Q: What does r2SCAN+rVV10 give for TlMnGeSe3 in P21/m?
A: The formation energy relative to the convex hull is 56 meV/atom, the E_coh per atom is 3.52 eV per atom, the total DOS at the Fermi energy is 0.33 per eV per atom, the band-structure Sommerfeld coefficient γ_band is 4.68 mJ/(mol K²), the crystal density is 6.18 g/cm³ and the formation enthalpy with spin-orbit coupling is -0.494 eV per atom.

Task: estimate the r2SCAN meta-GGA result for cubic ScZrFeIr in F-43m.
Answer: formation energy relative to the convex hull 95 meV/atom, E_coh per atom 5.95 eV per atom, total DOS at the Fermi energy 0.36 per eV per atom, band-structure Sommerfeld coefficient γ_band 3.40 mJ/(mol K²), crystal density 9.61 g/cm³ and formation enthalpy with spin-orbit coupling -0.570 eV per atom

Q: What does r2SCAN meta-GGA give for trigonal ordered Ba0.5Ca0.5CuP in P-3m1?
A: The formation energy relative to the convex hull is 5 meV/atom, the E_coh per atom is 4.05 eV per atom, the total DOS at the Fermi energy is 0.15 per eV per atom, the band-structure Sommerfeld coefficient γ_band is 1.08 mJ/(mol K²) and the crystal density is 4.90 g/cm³.

Task: estimate the r2SCAN meta-GGA result for orthorhombic BaMgPd2In4 in Amm2.
Answer: formation energy relative to the convex hull 110 meV/atom, E_coh per atom 3.22 eV per atom, total DOS at the Fermi energy 0.30 per eV per atom, band-structure Sommerfeld coefficient γ_band 5.68 mJ/(mol K²) and crystal density 7.33 g/cm³

Q: What does r2SCAN+rVV10 give for La5GeS4 in I4/m?
A: The formation energy relative to the convex hull is 1 meV/atom, the E_coh per atom is 5.96 eV per atom, the total DOS at the Fermi energy is 0.44 per eV per atom, the band-structure Sommerfeld coefficient γ_band is 10.3 mJ/(mol K²) and the crystal density is 5.64 g/cm³.

Task: estimate the r2SCAN meta-GGA result for Y3Zn2Ga in P-3m1.
Answer: formation energy relative to the convex hull 21 meV/atom, E_coh per atom 3.52 eV per atom, total DOS at the Fermi energy 0.79 per eV per atom, band-structure Sommerfeld coefficient γ_band 11.22 mJ/(mol K²) and crystal density 5.69 g/cm³

Task: estimate the r2SCAN meta-GGA result for La3Sc in I4/mmm.
Answer: formation energy relative to the convex hull 52 meV/atom, E_coh per atom 3.90 eV per atom, total DOS at the Fermi energy 1.30 per eV per atom, band-structure Sommerfeld coefficient γ_band 12.28 mJ/(mol K²) and crystal density 5.72 g/cm³

Q: What does r2SCAN meta-GGA give for tetragonal La3ScMg2 in P4/mmm?
A: The formation energy relative to the convex hull is 46 meV/atom, the E_coh per atom is 3.25 eV per atom, the total DOS at the Fermi energy is 1.21 per eV per atom, the band-structure Sommerfeld coefficient γ_band is 17.10 mJ/(mol K²) and the crystal density is 4.48 g/cm³.

Q: What does r2SCAN meta-GGA give for HfZn5 in Cmmm?
A: The formation energy relative to the convex hull is 52 meV/atom, the E_coh per atom is 2.43 eV per atom, the total DOS at the Fermi energy is 0.32 per eV per atom, the band-structure Sommerfeld coefficient γ_band is 4.50 mJ/(mol K²), the crystal density is 9.11 g/cm³ and the formation enthalpy with spin-orbit coupling is -0.139 eV per atom.

Q: What does r2SCAN+U give for hexagonal YNiO3 in P6_3cm?
A: The formation energy relative to the convex hull is 126 meV/atom, the total DOS at the Fermi energy is 0.04 per eV per atom, the band-structure Sommerfeld coefficient γ_band is 0.50 mJ/(mol K²) and the crystal density is 5.35 g/cm³.

Task: estimate the r2SCAN+rVV10 result for Sr3CaP3 in P213.
Answer: formation energy relative to the convex hull 88 meV/atom, E_coh per atom 3.90 eV per atom, total DOS at the Fermi energy 0.90 per eV per atom, band-structure Sommerfeld coefficient γ_band 14.91 mJ/(mol K²) and crystal density 3.49 g/cm³

Q: What does r2SCAN meta-GGA give for tetragonal LaCuGa3 in I-4m2?
A: The formation energy relative to the convex hull is 20 meV/atom, the E_coh per atom is 3.86 eV per atom, the total DOS at the Fermi energy is 0.27 per eV per atom, the band-structure Sommerfeld coefficient γ_band is 3.15 mJ/(mol K²) and the crystal density is 7.18 g/cm³.
In the lab, LaCuGa3 (I4mm) shows a Sommerfeld coefficient of 4.2 mJ/(mol K²) (from 2 to 7 K, from the heat capacity, on a polycrystal).

Task: estimate the r2SCAN+rVV10 result for monoclinic Cu2ZrTe3 in C2/m.
Answer: formation energy relative to the convex hull 0.0 meV/atom, E_coh per atom 4.22 eV per atom, total DOS at the Fermi energy 0.02 per eV per atom, band-structure Sommerfeld coefficient γ_band 0.36 mJ/(mol K²), crystal density 6.70 g/cm³ and formation enthalpy with spin-orbit coupling -0.588 eV per atom

Task: estimate the r2SCAN meta-GGA result for orthorhombic Mn3Ni4Ge4 in Immm.
Answer: formation energy relative to the convex hull 65 meV/atom, E_coh per atom 4.24 eV per atom, total DOS at the Fermi energy 0.44 per eV per atom, band-structure Sommerfeld coefficient γ_band 11.6 mJ/(mol K²) and crystal density 7.59 g/cm³

Q: What does r2SCAN meta-GGA give for cubic Mg6Co16Si7 in Fm-3m?
A: The formation energy relative to the convex hull is 6 meV/atom, the E_coh per atom is 4.34 eV per atom, the total DOS at the Fermi energy is 0.62 per eV per atom, the band-structure Sommerfeld coefficient γ_band is 42.0 mJ/(mol K²) and the crystal density is 6.02 g/cm³.

Q: What does r2SCAN meta-GGA give for orthorhombic Sr3LaAl3TaO12 in Amm2?
A: The formation energy relative to the convex hull is 55 meV/atom, the E_coh per atom is 6.38 eV per atom, the total DOS at the Fermi energy is 0.26 per eV per atom, the band-structure Sommerfeld coefficient γ_band is 12.4 mJ/(mol K²), the crystal density is 6.19 g/cm³ and the formation enthalpy with spin-orbit coupling is -3.274 eV per atom.